First-principles data

Task: estimate the r2SCAN+U result for Co5AlO8 (space group R-3m).
Answer: E_hull 0.0 meV/atom and mass density 5.64 g/cm^3

Task: estimate the DFT (r2SCAN) result for Mg3AuBi (space group P21/m).
Answer: occupation n_5d per Au atom 9.8, Au 5d-band center vs. EF (occupied states) -5.34 eV, occupation n_6s per Bi atom 1.9, Bi 6s-band center vs. EF (occupied states) -11.50 eV, occupation n_6p per Bi atom 4.7 and Bi 6p-band center vs. EF (occupied states) -3.00 eV

Task: estimate the r2SCAN with HSE06 band edges result for ZrOs2 on top of α-Ga2O3(0001) (remark: this method failed its lab check).
Answer: n-type Schottky barrier height 0.30 eV and p-type Schottky barrier height 4.33 eV

Task: estimate the DFT (r2SCAN) result for SrIn2(P2O7)2 (space group C2/c).
Answer: occupation n_5s per In atom 0.5, occupied In 5s band center relative to the valence band maximum -6.29 eV, occupation n_5p per In atom 0.7, occupied In 5p band center relative to the valence band maximum -4.64 eV, occupation n_3p per P atom 1.1 and occupied P 3p band center relative to the valence band maximum -5.15 eV

Q: What does HSE06+SOC give for conduction-band electrons in beta-HgCrO4?
A: The S at carrier concentration 1e+18 cm⁻³ and T = 900 K is -740 μV K⁻¹, the S at carrier concentration 1e+19 cm⁻³ and T = 900 K is -542 μV K⁻¹, the S at carrier concentration 1e+20 cm⁻³ and T = 900 K is -346 μV K⁻¹ and the S at carrier concentration 1e+21 cm⁻³ and T = 900 K is -166 μV K⁻¹.

Q: What does DFT (r2SCAN) give for Ag2ZrIn (space group Fm-3m)?
A: The Re εr at 633 nm wavelength is 2.4 and the ε2 at 633 nm is 14.

Q: What does HSE06+D3(BJ) give for a sheet of YInSe3 (space group R3m) (3 layers) (remark: doubtful: the run may have ended in a false, metastable or unconverged electronic or spin state)?
A: The calculated Eg^dir is 0.272 eV.

Q: What does r2SCAN+rVV10 with dielectric-dependent hybrid r2SCAN band edges give for F-43m CdSe(110) on P-4m2 InGaAs2(112) [zincblende (110)], fit 2 (remark: not checked against measurements)?
A: The valence band offset (CdSe relative to InGaAs2) is -1.15 eV and the conduction band offset (CdSe relative to InGaAs2) is 0.02 eV.

Q: What does optB88-vdW give for AgLu2AsSe2 (space group I-4m2)?
A: The calculated bandgap energy is 1.38 eV.

Task: estimate the r2SCAN+U result for Cs2CeCo2O6 (space group R-3m).
Answer: E_hull 94 meV/atom and mass density 4.89 g/cm^3

Task: estimate the mBEEF result for TiMoRu3Ni3 (space group P4mm).
Answer: D(E) averaged from about 0.2 eV below to about 0.2 eV above EF 0.675 states/eV per atom

Q: What does r2SCAN+U give for Mn2AlO6 (space group P-31m)?
A: The ρλ along the worst axis is 37.1 ×10⁻¹⁶ Ω m² and the current spin polarization is 100 %.

Task: estimate the r2SCAN+rVV10 result for I41/amd YSi2(001) on I-42d CuAlTe2(001).
Answer: shortest interatomic distance across the interface 2.30 angstrom

Task: estimate the DFT (r2SCAN) result for In2Ga3O7 (space group R-3m).
Answer: calculated bandgap energy 0.00 eV

Q: What does hybrid DFT (HSE06) give for the (11-1) surface of ZrMo2O8 (space group C2/c) (ending in 2 O over O, from the bulk band edges)?
A: The surface IP is 9.34 eV.

Q: What does DFT (r2SCAN) give for NdRh2B2C (space group I4/mmm)?
A: The L* (CIELAB colour) is 75, the a* is 0.00, the CIELAB b* is -3 and the CIELAB chroma is 3.

Q: What does r2SCAN+rVV10 give for P2S7 (space group P-1)?
A: The density-of-states mass of conduction electrons is 2.3 m_0, the effective conduction band density of states (300 K) is 8.8e+19 cm^-3, the energy difference between the first and second conduction bands is 0.10 eV, the hole effective mass mp* is 2.1 m_0, the valence band DOS mass is 3.4 m_0 and the valence band effective density of states Nv at 300 K is 1.6e+20 cm^-3.

Task: estimate the hybrid DFT (HSE06) result for SnNb2O6 (space group P3).
Answer: calculated bandgap energy 2.69 eV
When SnNb2O6 (C2/c) is measured, the band gap is 2.4 eV.

Q: What does r2SCAN+rVV10 give for IrAsSe (space group P213)?
A: The shear modulus is 113 GPa and the modulus of elasticity is 279 GPa.

Task: estimate the rVV10 result for C6H14O5 (space group C2) (pressure: 3 GPa) (remark: without LO-TO splitting).
Answer: ω_max(Γ) 3204 cm-1

Q: What does a dielectric-dependent hybrid+SOC give for the BiAl0.25Ga0.75O3–Ba0.5Ca0.5SnO3 heterointerface on a (001) K0.5Ag0.5Ta0.5Sb0.5O3 substrate?
A: The valence band offset (BiAl0.25Ga0.75O3 relative to Ba0.5Ca0.5SnO3) is 1.900 eV, the calculated Eg(BiAl0.25Ga0.75O3) is 2.899 eV and the calculated Eg(Ba0.5Ca0.5SnO3) is 4.381 eV.

Q: What does r2SCAN+rVV10 with HSE06 band edges give for sodium fluoride (100) [Fm-3m]/beryllium oxide (10-10) [P63mc], coincidence cell 2?
A: The valence band offset (NaF relative to BeO) is -1.98 eV and the conduction band offset (NaF relative to BeO) is -2.74 eV.

Q: What does r2SCAN+rVV10 with HSE06 band edges give for molybdenum disulfide (0001) [P63/mmc]/lead titanate (100) [P4mm]?
A: The valence band offset (MoS2 relative to PbTiO3) is 0.10 eV and the conduction band offset (MoS2 relative to PbTiO3) is -1.31 eV.

Task: estimate the r2SCAN+rVV10 result for La3Al2I2 (space group C2/m).
Answer: average QTAIM atomic volume of La 27.3 Å3, average QTAIM atomic volume of Al 28.1 Å3 and average QTAIM atomic volume of I 44.5 Å3

Q: What does r2SCAN+U give for FePaF6 (space group Immm)?
A: The E_hull is 65 meV/atom, the mass density is 4.28 g/cm^3 and the formation energy per atom including spin-orbit coupling is -3.497 eV per atom.

Q: What does SG4 give for SrMgRh2N2 (space group P4/mmm)?
A: The D(E) averaged from about 0.2 eV below to about 0.2 eV above EF is 0.466 states/eV per atom.

Task: estimate the r2SCAN with HSE06 band edges result for Hf2Ga on top of cadmium telluride (001) (remark: this method failed its lab check).
Answer: n-type Schottky barrier height 0.78 eV and p-type Schottky barrier height 0.47 eV

Task: estimate the DFT (r2SCAN) result for Ti6WRh5 (space group Cmmm).
Answer: average Ti Bader charge 1.41 e, average W Bader charge -1.15 e and average Rh Bader charge -1.46 e

Task: estimate the DFT (r2SCAN) result for ordered Sr0.5Ca0.5AlSiO4F (space group C2).
Answer: atomic volume 11.1 Å^3/atom

Task: estimate the r2SCAN+rVV10 result for iron(110) [Im-3m] grown on ScAlN2(110) [Pmc21] [wurtzite (10-10)] (remark: this method failed a lab check: work of separation).
Answer: interfacial work of separation 2.62 J m-2

Q: What does DFT (r2SCAN) give for a (111)-oriented FeBe3 surface (space group Pm-3m)?
A: The surface energy σ is 2.61 J m-2.

Q: What does r2SCAN+rVV10 with HSE06 band edges give for rubidium bromide (100) [Fm-3m]/tin dioxide (100) [P42/mnm]?
A: The valence band offset (RbBr relative to SnO2) is 0.464 eV and the conduction band offset (RbBr relative to SnO2) is 2.97 eV.